First-principles data

When C7H7Cl2NO2S (P-1) is calculated with r2SCAN+rVV10, the hole mass m_h at 13° off the b-axis is 2.4 mₑ, the effective mass of holes at 15° to the bc-plane normal is 3.2 mₑ and the effective hole mass along a direction tilted 9° from the c axis is 11 mₑ.
We ran DFT (r2SCAN) on Co2Ni (Pnma) and found that its elastic constant C11 is 399 GPa, its elastic constant C12 is 183 GPa, its elastic constant C13 is 76.4 GPa, its elastic constant C22 is 280 GPa, its elastic constant C23 is 182 GPa and its elastic constant C33 is 401 GPa.
We ran DFT (r2SCAN) on the 155Gd Mössbauer parameters of GdAl3 (#166) and found that its average isomer shift relative to the SmPd3 source is 0.49 mm/s.
When ordered Cs0.5Rb0.5VCl4 (#148) is calculated with r2SCAN+U+rVV10, the cesium electric field gradient (V_zz) is -6.17 ×10²¹ V/m², the asymmetry parameter of the electric field gradient at Cs is 0.00, the absolute value of eQV_zz/h at the cesium nucleus is 0.512 MHz, the highest-frequency Cs NQR line is 0.110 MHz, the rubidium electric field gradient (V_zz) is 0.78 ×10²¹ V/m² and the asymmetry parameter of the electric field gradient at Rb is 0.00.
When PbZr3O8 (I-42m) is calculated with DFT (r2SCAN), the c_v at 298 K is 0.380 J/g·K.
We ran DFT (r2SCAN) on MgGa2SnN4 (#121) (calculated at 600 K) and found that its 100 × F_cubic/F_harmonic at classical thermal displacements is 20, its percentage of the inverse lifetime of heat-carrying phonons due to four-phonon collisions is 6 and its 100 × κ_C/(κ_P + κ_C) is 1.
When NbO(AsO4) (#33) is calculated with DFT (r2SCAN), the ⟨V_Bader⟩(Nb) is 8.9 Å^3, the ⟨V_Bader⟩(As) is 7.8 Å^3 and the ⟨V_Bader⟩(O) is 16.8 Å^3.
We ran r2SCAN shifted to the HSE06 gap on EuZnAsH (P3m1) and found that its calculated absorption onset relative to the band gap is 0.57 eV, its direct absorption onset at α = 10 μm⁻¹ is 1.80 eV, its coefficient of direct absorption for 589 nm light is 32 per μm and its ideal solar cell efficiency for a 0.5 μm thick absorber with direct absorption only is 18.3 %.
When a Ta_i center in wurtzite GaN is calculated with r2SCAN with HSE06 band edges, the (3+/2+) CTL above the VBM is 2.35 eV and the (3+/2+) CTL below the CBM is 0.85 eV.
We ran BLYP on Bi3RuMn2O9 (#12) and found that its average DOS within approximately ±0.4 eV of the Fermi level is 0.368 states/eV per atom, its spin polarization P close to the Fermi level is -3.57 % and its maximum site-projected spin moment is 3.477 μ_B.
When an Al_Ge center (site 2 of 2) in ordered Sn0.5Ge0.5Te (#6) (on 1 of 8 sublattice sites) is calculated with vdW-DF-cx, the calculated ε(lowest unoccupied) − ε(highest occupied) is 0.000 eV.
When the NiMn4O8(31-2) surface (#12) (O termination above O and Mn) is calculated with r2SCAN+U, the site-projected magnetic moment of the outermost Mn atoms is 3.34 μ_B and the site-projected magnetic moment of the outermost Ni atoms is 1.61 μ_B.
When Bi6Sb3AsSe4 (P1) is calculated with PET-MAD-S 1.6 (machine-learned potential), the polycrystalline transverse sound velocity is 1.450 km s⁻¹ and the θ_D from elastic constants is 152.0 K.
When MgGa2Br2Cl6 (#147) is calculated with r2SCAN+rVV10, the normalized first moment of the occupied Cl 3p projected density of states about the VBM is -2.61 eV.
When Mg2Pd6B (Fm-3m) is calculated with DFT (r2SCAN), the minimum Pd–B interatomic distance is 2.06 Å and the minimum Mg–Pd interatomic distance is 2.85 Å.
We ran r2SCAN+U shifted to the HSE06 gap on FeTaO4 (#30) and found that its direct absorption onset at α = 1 μm⁻¹ is 3.83 eV, its calculated absorption onset relative to the band gap is 0.08 eV, its direct absorption onset at α = 10 μm⁻¹ is 4.01 eV, its coefficient of direct absorption for 589 nm light is 0.00 per μm and its ideal solar cell efficiency for a 0.5 μm thick absorber with direct absorption only is 0.2 %.
We ran DFT (r2SCAN) on La8In3Sn (Pmmn) and found that its calculated band gap including spin-orbit coupling is 0.00 eV.
When Nb(110)/α-silicon nitride-structured Si3N4(10−10) is calculated with r2SCAN+rVV10 with HSE06 band edges, the Φ_Bn is 3.60 eV.
When a Pt(100) contact to ML PtSe2 is calculated with r2SCAN+rVV10, the unrelaxed separation energy per unit area is 1.77 J/m^2, the vertical separation d_z at the interface is 2.20 Å, the work function Φ of the contact is 5.80 eV and the VL shift on addition of the two-dimensional layer is -0.710 eV.
When RhTeCl (C2/m) (at 300 K) is calculated with r2SCAN+rVV10, the frequency ω at which the normalized cumulative κ_L reaches 50% is 56 1/cm and the frequency ω at which the normalized cumulative κ_L reaches 90% is 100 1/cm.
When Hg2ZnTe3 (#9) is calculated with r2SCAN+rVV10, the compression modulus is 46 GPa.
When BiCoO3 (#62) is calculated with r2SCAN+rVV10, the mean atomic volume is 10.8 Å^3/atom.
When CuAl2O4 (Fd-3m) (+1% uniaxial strain along [111]) is calculated with MACE-MPA-0 (machine-learned potential), the mean atomic volume is 9.8 Å^3/atom. When unstrained CuAl2O4 (Fd-3m) is measured, the volume is 9.33 Å³/atom (diffraction).
When double perovskite Y2NiMnO6 is calculated with r2SCAN+U, the average frequency weighted by the Y partial VDOS is 183 1/cm, the average frequency weighted by the Ni partial VDOS is 238 1/cm, the average frequency weighted by the Mn partial VDOS is 351 1/cm and the average frequency weighted by the O partial VDOS is 436 1/cm.
We ran DFT (r2SCAN) on UVC2 (#62) (uniaxially strained by +1.5% along [001]) and found that its lattice parameter a is 5.534 Å, its cell parameter along the b axis is 3.173 Å, its unit cell dimension c is 10.90 Å, its density ρ is 10.87 g/cc, its mean NN distance is 2.153 Å and its minimum distance from C to its nearest neighbors is 2.058 Å. When UVC2 (Pnma) is measured, a = 5.523, b = 3.25, c = 10.714 Å (on the paper's own axes).
We ran Meep, on r2SCAN on YRhSn (#189) and found that its ER of the wire-grid polarizer (WGP) at 193 nm is 16.8 dB and its 193 nm transmittance as a wire-grid polarizer is 29 %.
We ran DFT (r2SCAN) on CsTi2W8Si20N40 (#6) and found that its density ρ is 4.93 g/cc, its energy relative to competing phases is 25 meV per atom, its cohesive energy (E_coh) is 6.19 eV per atom and its electronic DOS g(E_F) is 0.07 per eV per atom.
We ran hybrid DFT (HSE06) on Rb2CaSnO4 (#82) and found that its calculated bandgap energy is 4.32 eV.
We ran DFT-LDA on Tl2SCl4IBr (#107) (constrained to the Cs2SCl4IBr lattice) (remark: doubtful: it relaxed to a cell whose proportions differ from the given one's by over 8%) and found that its calculated bandgap energy is 0.79 eV.
We ran DFT (r2SCAN) on Ca2PtGaO6 (P21/c) (at 300 K) and found that its frequency ω at which the normalized cumulative κ_L reaches 50% is 76 1/cm and its frequency ω at which the normalized cumulative κ_L reaches 90% is 177 1/cm.
When K2CdGeTe4 (I-42m) is calculated with SCAN, the harmonic mean of the directional hole effective masses is 0.677 mₑ.
When a Mg_La center in BaLa2ZnS5 (#140) is calculated with r2SCAN with HSE06 band edges, the (+/-) CTL above the VBM is 0.60 eV and the (+/-) CTL below the CBM is 1.74 eV.